Computed values

Within r2SCAN meta-GGA, Pt3Sc2 [Fdd2] is found to have a reflectance at 450 nm of 54 %, a reflectance at 550 nm of 55 %, a reflectance at 633 nm of 55 % and a reflectance at 650 nm of 54 %. Within r²SCAN+rVV10, HgKBrF2 [P21/m] is found to have a 2p orbital population per F atom (occupied states) of 5.8 and a barycentre of the filled part of the F 2p band referenced to the valence band edge Ev of -1.91 eV. CuSc3C2 [P63/mmc] was studied in r2SCAN meta-GGA, where its cell volume per atom equals 15.2 Å³ per atom. Electrons in ScIr3B4 [P63/m] was studied in HSE06 + spin-orbit coupling, where its Seebeck coefficient at 600 K and a carrier concentration of 1e+18 cm⁻³ equals 38 μV/K, its Seebeck coefficient at 600 K and a carrier concentration of 1e+19 cm⁻³ equals 38 μV/K, its Seebeck coefficient at 600 K and a carrier concentration of 1e+20 cm⁻³ equals 36 μV/K and its Seebeck coefficient at 600 K and a carrier concentration of 1e+21 cm⁻³ equals -29 μV/K. Within r²SCAN+rVV10, ScNaCl4 [Pbcn] is found to have an absolute value of eQV_zz/h at the scandium nucleus of 5.01 MHz and a frequency of the uppermost Sc NQR line of 1.07 MHz. Cmcm Pd3S(001) on P63mc AlN(11-20) was studied in r²SCAN+rVV10, where its smallest cross-interface atomic separation equals 2.12 Å. Ca3IrSi3 [Cmcm] was studied in isotropic Eliashberg theory in r²SCAN, where its Tc obtained from the isotropic Eliashberg equations with the r²SCAN functional equals 0.1 K. Ge3Se2S [C2/m] was studied in r²SCAN + spin-orbit coupling (remark: The undoped crystal's own electrons and holes change the coefficient by 10 μV/K or more up to 10¹⁸ per cm³ at 300 K, up to 10¹⁹ at 600 K and up to 10¹⁹ at 900 K, and the second set's often at heavier doping and lower temperature too. Those values hang on the overlap, and on giving electrons and holes the same relaxation time. r2SCAN can close a real gap. HSE06 gives these bands a gap of 0.15 eV), where its S (undoped, third-best conducting axis, 300 K) equals 58 μV/K, its S (undoped, third-best conducting axis, 600 K) equals 49 μV/K and its S (undoped, third-best conducting axis, 900 K) equals 44 μV/K. BiZn2ScO6 [R3] was studied in DFT-LDA, where its average ε∞ equals 5.682 and its zero-frequency electronic refractive index (directional average) equals 2.384. Within HISS, Sn2Lu2O7 [C2/m] is found to have a calculated electronic band gap of 5.49 eV. Pb4SnS3Se2 [I4/mmm] (at 1 GPa) was studied in r2SCAN meta-GGA, where its cell volume per atom equals 27.0 Å³ per atom. The Se vacancy in GaCdSbSe [R3m] was studied in r²SCAN+rVV10 with HSE06 band edges, where its number of unpaired electrons (q = 0) equals 0.00, its number of unpaired electrons (q = -1) equals 1 and its number of unpaired electrons (q = -2) equals 0.00. ZrHfCa2O6 [P21/c] was studied in r2SCAN meta-GGA, where its ΔE(VB1–VB2) equals 0.00 eV. Within r2SCAN meta-GGA, IrMgBiO6 [P-31c] (300 K) is found to have a median heat-carrier speed in the most thermally conductive direction of 1.9 km s⁻¹ and a median heat-carrier lifetime in the most thermally conductive direction of 12 ps. Within r2SCAN meta-GGA, ScFe2B2C [I4/mmm] is found to have a ρλ along the worst axis of 39.1 ×10⁻¹⁶ Ω m². Within r2SCAN meta-GGA, CaNiZn2 [Cmcm] is found to have a nearest-neighbour bond length d(Ni–Zn) of 2.45 Å and a nearest-neighbour bond length d(Ca–Ni) of 2.84 Å. SrPd2Bi2 [P4/nmm] was studied in r²SCAN+rVV10, where its zz component of the Sr electric-field-gradient tensor in its principal axis system equals 0.53 ×10²¹ V/m², its strontium electric field gradient (EFG) asymmetry parameter equals 0.00, its absolute value of eQV_zz/h at the strontium nucleus equals 3.91 MHz and its frequency of the uppermost Sr NQR line equals 0.651 MHz. Within r²SCAN+U, K4U3MoO12 [I4/mmm] is found to have a formation energy relative to the convex hull of 76 meV per atom and a mass per unit volume of 6.33 g cm⁻³. ZnAu2Zr [Pmmn] was studied in r2SCAN meta-GGA, where its zz component of the Zr electric-field-gradient tensor in its principal axis system equals -0.51 ×10²¹ V/m², its zirconium electric field gradient (EFG) asymmetry parameter equals 0.25, its absolute value of eQV_zz/h at the zirconium nucleus equals 2.18 MHz, its frequency of the uppermost Zr NQR line equals 0.647 MHz, its zz component of the Zn electric-field-gradient tensor in its principal axis system equals -0.68 ×10²¹ V/m² and its zinc electric field gradient (EFG) asymmetry parameter equals 0.09. AlTaO4 [I41md] (temperature: 300) was studied in r2SCAN meta-GGA, where its lattice contribution to the c-axis thermal conductivity at room temperature from Boltzmann transport theory at the r2SCAN level equals 10.32 W m⁻¹ K⁻¹. Experiment gives AlTaO4 (C2/m) a thermal conductivity of 3.9 W/(m K) (polycrystal, 94.5% dense, 298 K, laser flash with DSC heat capacity). Within rev-vdW-DF2, SrCu [P63/mmc] is found to have an interlayer sliding barrier of 1.61 meV/Å^2 and a sliding energy barrier (higher value if there are two interlayer gaps) of 1.61 meV/Å^2. Interstitial H in Be2GeSiAs4 [I-4] was studied in r²SCAN with HSE06 band edges, where its (+1/-1) transition level above the valence band equals 0.75 eV and its (+1/-1) transition level below the conduction band equals 0.51 eV. Within r2SCAN meta-GGA, BiAg5S4 [Pmmn] is found to have a shear modulus μ of 10.0 GPa, a Young modulus of 27.4 GPa, a Poisson's ratio of 0.37, a mass per unit volume of 6.71 g cm⁻³, a bulk modulus of elasticity of 31.9 GPa and a universal anisotropic index of 1.1. RuS2 [Pnnm] (at 300 K) was studied in r2SCAN meta-GGA, where its cubic force at classical thermal amplitudes (% of harmonic) equals 10, its Γ_4ph as a percentage of Γ_total for heat-carrying phonons equals 2 and its tunnelling contribution as a percentage of thermal conductivity equals 0.00.